Reported measurements

When BaYCo2O5 (Pmma, at 25 K, by neutron diffraction, on a powder) is measured, the direction of the moments is along the 3.9 Å axis.